| Compound | Symmetry | Case | Functional | Remark | Result | lab value |
|---|---|---|---|---|---|---|
| Cu₂IrO₃ (copper iridium oxide) | C2/m, No. 12 | compare: mixture | LDA | - | band gap calculated within the local density approximation 0.00 eV | - |
| zincblende CdTe | F-43m, No. 216 | +1.6% uniaxial strain along [110] | GGA-PBEsol | - | ρ 5.798 g/cc; mean NN distance 2.813 angstrom; distance from cadmium to the closest atom in its first coordination shell 2.813 angstrom; distance from cadmium to the furthest atom in its first coordination sphere 2.819 angstrom; ⟨ε⊥⟩ -0.552 % | unstrained CdTe (F-43m): density 5.85 g/cm³ (polycrystal, hot-pressed) |
| intermetallic Li₂NiGa₄ | P4/mmm, No. 123 | - | r²SCAN | - | E_f -0.29 eV/atom | - |
| intermetallic Y₂Re₃Ru | Cmcm, No. 63 | - | r²SCAN | - | E_f -0.24 eV/atom | - |
| Cs₂NiFeO₄ (cesium nickel iron oxide) | I-4, No. 82 | - | r2SCAN+U | - | ρ 5.10 g/cc | - |
| intermetallic La₃Mg₂Ag₃Cd | Amm2, No. 38 | - | linear response in r2SCAN | - | electron-phonon mass enhancement parameter λ 0.70 | - |
| ordered HfSSe₀.₅Te₀.₅ | - | two-dimensional structure | GGA-PBE | - | mean NN distance 2.631 angstrom; distance between the outermost atomic planes 3.270 angstrom; unit cell dimension a 3.761 angstrom; lattice constant b 6.509 angstrom; mean distance d_avg of the 6 nearest atoms from the Hf site 2.676 angstrom | - |
| PdAs3 | Im-3 | - | r2SCAN+rVV10 | - | E_f -0.21 eV/atom | - |
| α-LiBO₂ | - | no spin | r2SCAN+rVV10 | - | elastic shear modulus 38.3 GPa; elastic modulus (E) 95.5 GPa | - |
| Sr in 1000 nm of Ga21In15N36, doped to 7e16 cm⁻³ | - | - | VASP (HSE06 on PBE+U geometries) | - | defect level above the VBM 0.7757 eV; voltage at open circuit 1.33 V; log₁₀ of the dark current density J_dark -17.5 A/cm² | - |
| Rb₃NbSe₂S₂ | Fmm2, No. 42 | - | r2SCAN+rVV10 | - | magnetic moment per atom 0.00 μ_B/atom | - |
| intermetallic Tc₆RuRh | P-6m2, No. 187 | - | linear response in PBEsol | - | electron-phonon mass enhancement parameter λ 0.67 | - |
| 6H-SiC | P63mc | -0.8% uniaxial strain along [0001] | GGA-PBEsol | without LO-TO splitting | ω_max(Γ) 943 1/cm | unstrained SiC (3-layer polytype, F-43m): highest zone-centre phonon 795 cm⁻¹ (Raman) |
| Au₂O in the cuprite structure | - | - | r²SCAN | - | magnetic moment per atom 0.00 μ_B/atom | - |
| Ca₃TeO₆ | R3, No. 146 | - | GGA-PBEsol | - | ρ 4.29 g/cc | - |
| RbCdPO4 | P63 | - | r2SCAN+rVV10 | - | E_compound − E_competing phases 12 meV atom⁻¹ | - |
| MgSbO(BO₃) | Pnma, No. 62 | - | HSE | - | E_f -2.15 eV/atom | - |
| quadruple perovskite GdCu₃Fe₄O₁₂ | - | - | r2SCAN+U | - | ρ 6.30 g/cc; E_compound − E_competing phases 23 meV atom⁻¹ | - |
| AgCu3Ga6O9 | P21/m | - | r²SCAN | - | magnetic moment per atom 0.00 μ_B/atom | - |
| La₂ScAlO₆ (lanthanum scandium aluminum oxide) | R-3, No. 148 | +0.8% biaxial strain in the (0001) plane | GGA-PBEsol | - | calculated minimum direct band gap 4.347 eV | - |
| B2 TiAl | - | on the lattice of TiMo | r²SCAN | - | mean density of states in a window of roughly ±0.2 eV centred on EF 0.901 states/eV per atom; Fermi-surface average of vF 3.268 10⁵ m/s; ħω_p (directional average) 4.530 eV; directionally averaged resistivity–mean free path product 8.978 10⁻¹⁶ Ω m² | - |
| KPaOF₄ | C2/m, No. 12 | - | r2SCAN+rVV10 | - | magnetic moment per atom 0.00 μ_B/atom | - |
| LiPrPtSn | F-43m | - | r²SCAN | 4f levels left out | calculated band-gap energy 0.81 eV | - |
| BeZnS₂ (beryllium zinc sulfide) | R3m, No. 160 | - | GGA-PBEsol | - | elastic modulus C33 179.0 GPa; elastic modulus C44 40.44 GPa; Poisson's ratio (Voigt–Reuss–Hill average) 0.278; longitudinal sound velocity vl (polycrystalline) 6.514 km s⁻¹; speed of sound (shear waves, polycrystal) 3.614 km s⁻¹; θD from the mean sound velocity 469.1 K | - |